Computed values

Within DFT (LDA), CsAsTe2 in R3m is found to have an atomic volume of 33.1 Å^3/atom.

Within DFT-r2SCAN, ThRhAl in P-62m is found to have an atomic volume of 20.5 Å^3/atom.

Ca3WO6 in P21/c was studied in DFT-HSE06, where its atomic volume equals 12.8 Å^3/atom. Experiment gives it a volume of 12.91 Å³/atom (diffraction).

Within PET-MAD-S 1.6+D3(BJ) (machine-learned potential), ScInN2 in R3m is found to have an atomic volume of 14.9 Å^3/atom.

Ni3N in P6322 (-0.5% uniaxial strain along [1-100]) was studied in PET-OMat-S (machine-learned potential), where its atomic volume equals 9.8 Å^3/atom.

Na5Mg3Sb2O10 in P1 was studied in r2SCAN+U, where its atomic volume equals 11.4 Å^3/atom.

double perovskite Ba2MgMoO6 was studied in DFT-r2SCAN, where its atomic volume equals 13.3 Å^3/atom.

V2Cu in P21/m was studied in DFT-r2SCAN, where its atomic volume equals 12.8 Å^3/atom.

ZnO in F-43m (-2.4% uniaxial strain along [110]) was studied in CHGNet 0.3.0 (machine-learned potential), where its atomic volume equals 12.3 Å^3/atom. In the lab, unstrained ZnO (P63mc) shows a volume of 11.90 Å³/atom (293 K, diffraction).

TiTaN3 in Ibca was studied in DFT-r2SCAN, where its atomic volume equals 11.1 Å^3/atom.

ThPuS2 in R-3m was studied in DFT-r2SCAN, where its atomic volume equals 22.9 Å^3/atom.

Within r2SCAN+U+rVV10, TlSrMnBr6 in P-3 is found to have an atomic volume of 32.8 Å^3/atom.